{"formula": "ZrVMo", "sg": "Imma, no. 74", "xc": "DFT (r2SCAN)", "energy above hull [meV/atom]": 0.0, "cohesive energy [eV/atom]": 5.43, "states at Fermi level [per eV per atom]": 0.96, "unenhanced Sommerfeld coefficient [mJ/(mol K²)]": 6.81, "density [g/cm³]": 7.59}
{"formula": "Fe3Sn", "sg": "Pmmn, no. 59", "xc": "DFT (r2SCAN)", "energy above hull [meV/atom]": 115, "cohesive energy [eV/atom]": 4.20, "states at Fermi level [per eV per atom]": 0.49, "unenhanced Sommerfeld coefficient [mJ/(mol K²)]": 4.64, "density [g/cm³]": 8.40, "formation energy with spin-orbit coupling [eV/atom]": 0.115}
{"formula": "trigonal V6C5", "xc": "DFT (r2SCAN)", "isochoric heat capacity (50 K) [J/(mol K)]": 8, "isochoric heat capacity (100 K) [J/(mol K)]": 48, "isochoric heat capacity (200 K) [J/(mol K)]": 132, "isochoric heat capacity (298 K) [J/(mol K)]": 185, "isochoric heat capacity (600 K) [J/(mol K)]": 245, "isochoric heat capacity (1000 K) [J/(mol K)]": 263}
{"formula": "La4Ga2Ge5", "sg": "P2/m", "xc": "DFT (r2SCAN)", "energy above hull [meV/atom]": 35, "cohesive energy [eV/atom]": 4.54, "states at Fermi level [per eV per atom]": 0.34, "unenhanced Sommerfeld coefficient [mJ/(mol K²)]": 8.8, "density [g/cm³]": 6.52}
{"formula": "Ca2LaGaS5", "sg": "Pnma, no. 62", "xc": "PET-MAD, harmonic, on a structure that the potential relaxed and DFT didn't", "ratio of the lowest phonon gap's upper edge to its lower (1 if there is no gap) by a learned potential": 1, "zero-point energy by a learned potential [meV per atom]": 35.3, "vibrational entropy at 298 K by a learned potential [J/(mol K)]": 279.0}
{"formula": "SrRuO3", "sg": "I4/mcm, no. 140", "case": "+1% uniaxial strain along [001]", "xc": "PBEsol+DMFT", "electronic heat capacity coefficient γ [mJ/(mol K²)]": 39.815, "observed": "unstrained SrRuO3 (Pnma): Sommerfeld coefficient = 33 mJ/(mol K²)"}
{"formula": "Nb3Ag", "sg": "Cmmm, no. 65", "xc": "DFT (r2SCAN)", "energy above hull [meV/atom]": 66, "cohesive energy [eV/atom]": 5.48, "states at Fermi level [per eV per atom]": 0.67, "unenhanced Sommerfeld coefficient [mJ/(mol K²)]": 6.32, "density [g/cm³]": 9.04}
{"formula": "IrNi4", "sg": "I4/mmm, no. 139", "xc": "PBEsol+DMFT", "electronic heat capacity coefficient γ [mJ/(mol K²)]": 42.575}
{"formula": "As0.42Te0.25Se0.2Ge0.13 glass", "xc": "r2SCAN+rVV10", "remark": "a learned potential made the glass", "vibrational entropy at 300 K [k_B per atom]": 5.06, "zero-point energy [meV/atom]": 25.2}
{"formula": "Cu4Au3Ga4", "sg": "P1, no. 1", "xc": "DFT (r2SCAN)", "energy above hull [meV/atom]": 110, "cohesive energy [eV/atom]": 3.43, "states at Fermi level [per eV per atom]": 0.27, "unenhanced Sommerfeld coefficient [mJ/(mol K²)]": 7.0, "density [g/cm³]": 11.32, "formation energy with spin-orbit coupling [eV/atom]": -0.058}
{"formula": "AgSn", "sg": "P6_3/mmc, no. 194", "xc": "DFT (r2SCAN)", "energy above hull [meV/atom]": 99, "cohesive energy [eV/atom]": 2.97, "states at Fermi level [per eV per atom]": 0.36, "unenhanced Sommerfeld coefficient [mJ/(mol K²)]": 1.68, "density [g/cm³]": 8.14, "formation energy with spin-orbit coupling [eV/atom]": 0.101}
{"formula": "BaLaMn2O5", "sg": "P4/mmm, no. 123", "xc": "r2SCAN+U", "energy above hull [meV/atom]": 0.0, "states at Fermi level [per eV per atom]": 0.08, "unenhanced Sommerfeld coefficient [mJ/(mol K²)]": 1.71, "density [g/cm³]": 6.22}
{"formula": "Pd3Se2", "sg": "R32", "xc": "PBEsol+DMFT", "electronic heat capacity coefficient γ [mJ/(mol K²)]": 5.105}
{"formula": "MgGa2SnAs4", "sg": "I-42m, no. 121", "xc": "r2SCAN+rVV10", "isochoric heat capacity (50 K) [J/(mol K)]": 58.4, "isochoric heat capacity (100 K) [J/(mol K)]": 119.2, "isochoric heat capacity (200 K) [J/(mol K)]": 170.4, "isochoric heat capacity (298 K) [J/(mol K)]": 185.6, "isochoric heat capacity (600 K) [J/(mol K)]": 196.0, "isochoric heat capacity (1000 K) [J/(mol K)]": 198.4}
{"formula": "NpH2", "sg": "Fm-3m", "xc": "DFT (r2SCAN)", "cohesive energy [eV/atom]": 3.57, "states at Fermi level [per eV per atom]": 0.28, "unenhanced Sommerfeld coefficient [mJ/(mol K²)]": 1.95, "density [g/cm³]": 10.43, "formation energy with spin-orbit coupling [eV/atom]": -0.519, "observed": "density = 10.41 g/cm³ (fluorite), formation enthalpy = -0.4047 eV/atom"}
{"formula": "LaPdSn", "sg": "P-62m", "xc": "PBEsol+DMFT", "electronic heat capacity coefficient γ [mJ/(mol K²)]": 2.226}
{"formula": "Ni2CuZn6", "sg": "P-3m1", "xc": "DFT (r2SCAN)", "energy above hull [meV/atom]": 52, "cohesive energy [eV/atom]": 2.59, "states at Fermi level [per eV per atom]": 0.37, "unenhanced Sommerfeld coefficient [mJ/(mol K²)]": 7.83, "density [g/cm³]": 8.46}
{"formula": "Ti6Ga2C", "sg": "Fm-3m, no. 225", "xc": "DFT (r2SCAN)", "energy above hull [meV/atom]": 65, "cohesive energy [eV/atom]": 5.11, "states at Fermi level [per eV per atom]": 0.92, "unenhanced Sommerfeld coefficient [mJ/(mol K²)]": 19.53, "density [g/cm³]": 5.34}
{"formula": "Rb2U2O7", "sg": "P21/c", "xc": "DFT (r2SCAN)", "isochoric heat capacity (50 K) [J/(mol K)]": 69, "isochoric heat capacity (100 K) [J/(mol K)]": 130, "isochoric heat capacity (200 K) [J/(mol K)]": 197, "isochoric heat capacity (298 K) [J/(mol K)]": 228, "isochoric heat capacity (600 K) [J/(mol K)]": 260, "isochoric heat capacity (1000 K) [J/(mol K)]": 268}
{"formula": "wurtz-stannite Cu2CdSiSe4", "xc": "DFT (r2SCAN)", "vibrational entropy (50 K) [J/(mol K)]": 44.8, "vibrational entropy (100 K) [J/(mol K)]": 115.2, "vibrational entropy (200 K) [J/(mol K)]": 222.4, "vibrational entropy (298 K) [J/(mol K)]": 294.4, "vibrational entropy (600 K) [J/(mol K)]": 428.8, "vibrational entropy (1000 K) [J/(mol K)]": 529.6}
{"formula": "HfNb5Mo6", "sg": "Immm", "xc": "DFT (r2SCAN)", "energy above hull [meV/atom]": 37, "cohesive energy [eV/atom]": 6.12, "states at Fermi level [per eV per atom]": 0.71, "unenhanced Sommerfeld coefficient [mJ/(mol K²)]": 20.2, "density [g/cm³]": 9.99, "formation energy with spin-orbit coupling [eV/atom]": -0.099}
{"formula": "Ga4As3P", "sg": "P-43m, no. 215", "xc": "r2SCAN+rVV10, harmonic", "ratio of the lowest phonon gap's upper edge to its lower (1 if there is no gap) by r2SCAN": 1.22, "zero-point energy by r2SCAN [meV per atom]": 37.2, "vibrational entropy at 298 K by r2SCAN [J/(mol K)]": 243.2}
{"formula": "CaY4Se5", "sg": "I4/m, no. 87", "xc": "DFT (r2SCAN)", "energy above hull [meV/atom]": 12, "cohesive energy [eV/atom]": 5.18, "states at Fermi level [per eV per atom]": 0.44, "unenhanced Sommerfeld coefficient [mJ/(mol K²)]": 10.3, "density [g/cm³]": 5.44}
{"formula": "Pr4O4(PO4)Cl", "sg": "Pmn2_1, no. 31", "xc": "DFT (r2SCAN)", "isochoric heat capacity (50 K) [J/(mol K)]": 64, "isochoric heat capacity (100 K) [J/(mol K)]": 136, "isochoric heat capacity (200 K) [J/(mol K)]": 224, "isochoric heat capacity (298 K) [J/(mol K)]": 270, "isochoric heat capacity (600 K) [J/(mol K)]": 322, "isochoric heat capacity (1000 K) [J/(mol K)]": 339}